| Compound | Symmetry | System | Theory | Remark | Result | experimental value |
|---|---|---|---|---|---|---|
| TiZrSeS5 | No. 6 | two-dimensional structure, thickness of 2 layers | PBE+D3(BJ) | - | cleavage energy 0.43 J/m² | - |
| NbCuO2F2 | No. 63 | - | r²SCAN | - | mass density 4.93 g/cm³; crystal binding energy relative to isolated atoms 5.41 eV/atom | - |
| Sn2SbTe2 | No. 71 | - | r²SCAN | - | magnetic moment 0.00 Bohr magnetons per atom | - |
| B4PAsSb2 | I-42m | - | PET-OMat-S+D3(BJ) (machine-learned potential) | without LO-TO splitting | maximum zone-center phonon frequency (no LO-TO splitting) 710 1/cm | - |
| Ti3W5 | No. 155 | - | PET-OMat-S (machine-learned potential) | without LO-TO splitting | maximum zone-center phonon frequency (no LO-TO splitting) 328 1/cm | - |
| TiGe3 | No. 139 | lattice fixed to that of TiGa3 | PET-OMat-S (machine-learned potential) | - | minimum optical phonon frequency ω_min at the Γ point (imaginary modes negative) 90.00 1/cm | - |
| Sm3LiSiS7 | No. 173 | - | r2SCAN+rVV10 | - | piezoelectric d coefficient for hydrostatic loading 1.4 pC/N; lowest principal piezoelectric d coefficient (E ∥ polar axis) -9.7 pC/N; largest shear piezoelectric strain constant 24.3 pC/N; largest squared coupling factor of the thickness-shear mode 9.7 % | - |
| InP (indium monophosphide) | - | +2% equibiaxial strain in (110) | Vashishta (force field) | - | volume 25.9 Å^3/atom | unstrained InP (F-43m): volume 25.27 Å³/atom (diffraction) |